Crystal  Symmetry  experimental value  Functional  Result
CaRu2Sn2B  P4/mmm  -  DFT-r2SCAN  E above hull 42 meV per atom; cohesive energy per atom 4.94 eV/atom; total density of states (TDOS) at EF 0.32 per eV per atom; unrenormalised electronic heat capacity coefficient 4.56 mJ/(mol K²); D_calc 7.38 g/cm³; heat of formation with spin-orbit effects included -0.373 eV/atom
RbTlSe4  Cm  -  r²SCAN+rVV10  E above hull 63 meV per atom; cohesive energy per atom 2.81 eV/atom; total density of states (TDOS) at EF 0.07 per eV per atom; unrenormalised electronic heat capacity coefficient 1.02 mJ/(mol K²); D_calc 5.73 g/cm³; heat of formation with spin-orbit effects included -0.459 eV/atom
MgIrPt2  Cmmm  -  DFT-r2SCAN  E above hull 71 meV per atom; cohesive energy per atom 5.52 eV/atom; total density of states (TDOS) at EF 0.67 per eV per atom; unrenormalised electronic heat capacity coefficient 6.28 mJ/(mol K²); D_calc 16.9 g/cm³; heat of formation with spin-orbit effects included -0.457 eV/atom
La2CuSn3  Cm  -  DFT-r2SCAN  E above hull 94 meV per atom; cohesive energy per atom 4.22 eV/atom; total density of states (TDOS) at EF 0.59 per eV per atom; unrenormalised electronic heat capacity coefficient 8.34 mJ/(mol K²); D_calc 7.30 g/cm³; heat of formation with spin-orbit effects included -0.633 eV/atom
BiMoS  C2/m  -  r²SCAN+rVV10  E above hull 56 meV per atom; cohesive energy per atom 4.31 eV/atom; total density of states (TDOS) at EF 0.25 per eV per atom; unrenormalised electronic heat capacity coefficient 1.77 mJ/(mol K²); D_calc 8.51 g/cm³; heat of formation with spin-orbit effects included -0.426 eV/atom
BaPt6Ga4  P-6m2  -  DFT-r2SCAN  E above hull 38 meV per atom; cohesive energy per atom 5.06 eV/atom; total density of states (TDOS) at EF 0.47 per eV per atom; unrenormalised electronic heat capacity coefficient 12.2 mJ/(mol K²); D_calc 13.97 g/cm³; heat of formation with spin-orbit effects included -0.706 eV/atom
Ba8Au2Zn  P1  -  DFT-r2SCAN  E above hull 60 meV per atom; cohesive energy per atom 2.54 eV/atom; total density of states (TDOS) at EF 0.92 per eV per atom; unrenormalised electronic heat capacity coefficient 23.9 mJ/(mol K²); D_calc 4.86 g/cm³; heat of formation with spin-orbit effects included -0.299 eV/atom
CeIrSn  P-62m  Sommerfeld coefficient 80.1 mJ/(mol K²) (as C/T, which magnetic correlations raise, at about 2 K, from the heat capacity)  DFT-r2SCAN  E above hull 0.0 meV per atom; cohesive energy per atom 5.69 eV/atom; total density of states (TDOS) at EF 0.76 per eV per atom; unrenormalised electronic heat capacity coefficient 5.37 mJ/(mol K²); D_calc 11.42 g/cm³; heat of formation with spin-orbit effects included -0.901 eV/atom
RbNiPaTe4  P21/m  -  r²SCAN+rVV10  E above hull 59 meV per atom; cohesive energy per atom 4.04 eV/atom; total density of states (TDOS) at EF 0.51 per eV per atom; unrenormalised electronic heat capacity coefficient 8.47 mJ/(mol K²); D_calc 6.79 g/cm³; heat of formation with spin-orbit effects included -0.819 eV/atom
ZnBi  P63/mmc  -  r²SCAN+rVV10  E above hull 127 meV per atom; cohesive energy per atom 1.99 eV/atom; total density of states (TDOS) at EF 0.33 per eV per atom; unrenormalised electronic heat capacity coefficient 1.56 mJ/(mol K²); D_calc 9.50 g/cm³; heat of formation with spin-orbit effects included 0.134 eV/atom
CsGdNiS3  P21/m  -  r²SCAN+rVV10  E above hull 72 meV per atom; cohesive energy per atom 4.72 eV/atom; total density of states (TDOS) at EF 0.20 per eV per atom; unrenormalised electronic heat capacity coefficient 2.88 mJ/(mol K²); D_calc 4.47 g/cm³
YCo2Ga3  Cmcm  -  DFT-r2SCAN  E above hull 53 meV per atom; cohesive energy per atom 4.09 eV/atom; total density of states (TDOS) at EF 0.52 per eV per atom; unrenormalised electronic heat capacity coefficient 7.38 mJ/(mol K²); D_calc 7.37 g/cm³